Computed values

MgV2O6 (C2/c) was studied in DFT (r2SCAN), where its energy above hull equals 0.0 meV/atom, its cohesive energy equals 5.80 eV/atom and its density equals 3.04 g/cm³.
Within DFT (r2SCAN), YAu8Zn4 (I4/mmm, No. 139) is found to have a mean Bader charge (Y) of 1.92 e, a mean Bader charge (Au) of -0.51 e and a mean Bader charge (Zn) of 0.54 e.
Within DFT (r2SCAN), LaY9In2 (P4/mmm, No. 123) is found to have an electrons per atom (filled shells, In 5s) of 1.2, a band centre from the Fermi level (filled shells, In 5s) of -5.63 eV, an electrons per atom (filled shells, In 5p) of 2.6 and a band centre from the Fermi level (filled shells, In 5p) of -1.67 eV.
Within mBEEF, YNiSb (P6_3/mmc, No. 194) is found to have a volume of 21 Å³/atom. Experiment gives YNiSb (F-43m) a volume of 20.96 Å³/atom (diffraction).
CaLaCrTiO6 (Pc, No. 7) (at 600 K) was studied in r2SCAN+U, where its frequency below which heat is carried in 100 nm grains (50%) equals 72 cm-1 and its frequency below which heat is carried in 100 nm grains (90%) equals 367 cm-1.
Within r2SCAN+rVV10, C12H16N2O5 (P-1) is found to have an energy above hull of 138 meV/atom, a cohesive energy of 4.80 eV/atom and a density of 1.50 g/cm³.
Within r2SCAN + SOC, Nb(S2)(P2S6) (Cmce, No. 64) (remark: The undoped crystal's own electrons and holes change the coefficient by 10 μV/K or more up to 10¹⁸ per cm³ at 900 K, and the second set's often at heavier doping and lower temperature too. Those values hang on the gap, and on giving electrons and holes the same relaxation time. r2SCAN usually makes a gap too narrow. HSE06 gives these bands a gap of 2.25 eV; The holes are so heavy that they may hop rather than move in bands, which the calculation assumes) is found to have a undoped Seebeck coefficient (900 K) of -776 μV/K.
CrB2 (chromium diboride) (R-3m, No. 166) (-1.2% biaxial strain in the (10-10) plane) was studied in DFT (r2SCAN), where its calculated band gap equals 0.0 eV. In experiments on unstrained CrB2 (P6/mmm), the band gap is 0 eV (a metal, no gap).
Within r2SCAN+rVV10, non-crystalline 76.8ZnO-8.1Ga2O3-15.1WO3 (mol%) (remark: a learned potential made the glass) is found to have a harmonic heat capacity (100 K) of 0.211 J/(g K), a harmonic heat capacity (150 K) of 0.295 J/(g K), a harmonic heat capacity (200 K) of 0.357 J/(g K), a harmonic heat capacity (250 K) of 0.404 J/(g K), a harmonic heat capacity (300 K) of 0.438 J/(g K) and a harmonic heat capacity (400 K) of 0.482 J/(g K).
Within DFT (r2SCAN), K3AuSn4 (Pmmn, No. 59) is found to have a volume of 36 Å³/atom.
Within DFT (r2SCAN), MgRh3B (Pm-3m) is found to have a bulk modulus of 195 GPa.
Within PET-MAD-S 1.6 (machine-learned potential), ScIrPtSn (I-4m2, No. 119) is found to have a formation energy of -0.8 eV/atom.
the Y3GaO6 (110) surface (Cmc2_1, No. 36) was studied in r2SCAN+rVV10, where its surface semilocal electron affinity equals 1.23 eV and its surface semilocal ionisation energy equals 5.61 eV.
SrTiGe2O7 (C2, No. 5) was studied in DFT (r2SCAN), where its strongest infrared line equals 698 cm-1, its strongest infrared line's intensity equals 1958 km/mol, its total infrared intensity equals 11690 km/mol and its highest polar longitudinal frequency equals 894 cm-1.
the Ta8Fe (101) surface (I4/mmm, No. 139) (outermost layer 3 Ta, subsurface Ta2Fe) was studied in DFT (r2SCAN), where its tensile surface stress averaged over directions equals 2.3 N/m.
InGa3AlN5 (R3m, No. 160) (-0.8% biaxial strain in the (0001) plane) was studied in HISS, where its volume equals 12 Å³/atom.
La2CuZn3Al4 (P-4m2) was studied in DFT (r2SCAN), where its bulk modulus equals 81 GPa.
non-crystalline Ge31Te16Se53 was studied in DFT (r2SCAN) (remark: a learned potential made the glass), where its static dielectric constant equals 13.262.
Within DFT (PBEsol), TiTaPd2Si2 (Amm2, No. 38) (on the lattice of TiTaNi2Si2) is found to have a lowest optical phonon at the zone centre (negative if imaginary) of 118.7 cm⁻¹.
SrSnS2 (P2_1/c, No. 14) was studied in r2SCAN+rVV10, where its mean Bader charge (Sr) equals 1.54 e, its mean Bader charge (Sn) equals 0.95 e and its mean Bader charge (S) equals -1.25 e.
Within DFT (r2SCAN), LiMgBeH5 (C2/c, No. 15) is found to have a quadrupole coupling size (Mg) of 10.0 MHz, a highest NQR line (Mg) of 2.97 MHz, a field gradient Vzz (Be) of 0.074 ×10²¹ V/m², a field gradient's asymmetry (Be) of 0.74, a quadrupole coupling size (Be) of 0.094 MHz and a highest NQR line (Be) of 0.051 MHz.
vacancy-ordered double perovskite cesium tellurium bromide was studied in DFT (r2SCAN), where its lattice constant a equals 11.06 Å, its density equals 4.285 g/cm³ and its mean distance to the nearest neighbour equals 2.986 Å. When Cs2TeBr6 (Fm-3m) is measured, a = 10.873 Å (diffraction).
Within PET-MAD-S 1.6 (machine-learned potential), Rh3AsP (I212121) is found to have a shear modulus (Hill average) of 35.41 GPa, a Young's modulus (Hill average) of 100.1 GPa, a highest zone-centre vibration of the computed cell of 406.1 cm⁻¹, a Poisson's ratio (Hill average) of 0.413, a longitudinal speed of sound in a polycrystal of 5.062 km/s and a transverse speed of sound in a polycrystal of 1.944 km/s.
Mg2VN3 (C2/c, No. 15) was studied in DFT (r2SCAN), where its density equals 4.15 g/cm³, its energy above competing phases equals 151 meV/atom and its cohesive energy equals 4.75 eV/atom.
Within hybrid DFT (HSE06), K2MgSnSe4 (I-4, No. 82) is found to have a calculated smallest direct gap of 2.813 eV.
BaPtGe2 (Cmcm, No. 63) was studied in DFT (r2SCAN), where its absorption of a small sphere in water (400 to 700 nm) equals 17 μm²/μm³ and its absorption of a small sphere in water (700 to 1350 nm) equals 8.5 μm²/μm³.
Within PBE0, the complex formed by La substituting for Zr and Al substituting for Si in zircon-type ZrSiO4 (remark: the host may rearrange around Al_Si–La_Zr(+1)) is found to have a binding energy (positive if they attract) (Al_Si(+1) + La_Zr(0) → Al_Si–La_Zr(+1)) of 0.64 eV.
Within DFT (r2SCAN), Ca3Ag6In5 (Immm, No. 71) is found to have a states at the Fermi level of 0.41 per eV per atom.
LaMgPtAl (Cmc2_1, No. 36) was studied in DFT (r2SCAN) (remark: metallic, and in good metals electrons carry most of the heat), where its bulk over shear modulus equals 2.06, its longitudinal sound speed equals 4.14 km/s, its transverse sound speed equals 2.25 km/s, its mean sound speed equals 2.51 km/s, its Debye temperature equals 267 K and its minimum lattice thermal conductivity equals 0.61 W/(m K).
The complex formed by Sn substituting for Si and Mg substituting for Si in α-quartz silica (P3_221, No. 154) was studied in hybrid DFT (HSE06) (remark: the host may rearrange around Mg_Si–Sn_Si(+2); the host may rearrange around Mg_Si–Sn_Si(0)), where its transition level above valence band (+2/0) equals 0.22 eV and its transition level below conduction band (+2/0) equals 7.56 eV.
Within r2SCAN + SOC, Rb2PtI4Br2 (I4/mmm, No. 139) is found to have a valence spin splitting of 0.00 meV, a valence spin splitting coefficient α of 0.00 eV Å, a conduction spin splitting of 0.00 meV and a conduction spin splitting coefficient α of 0.00 eV Å.
Within r2SCAN with HSE06 band edges, the P vacancy in CdGaPS (R3m, No. 160) (remark: further charges may be stable) is found to have a zero phonon line (hole capture at charge 0) of 1.23 eV, a relaxation energy (hole capture at charge 0) of 0.59 eV, a mean phonon energy (hole capture at charge 0) of 17 meV, a classical barrier to nonradiative capture (hole capture at charge 0) of 0.17 eV, an emission peak if radiative (hole capture at charge 0) of 0.63 eV and an emission width at 300 K (hole capture at charge 0) of 0.42 eV.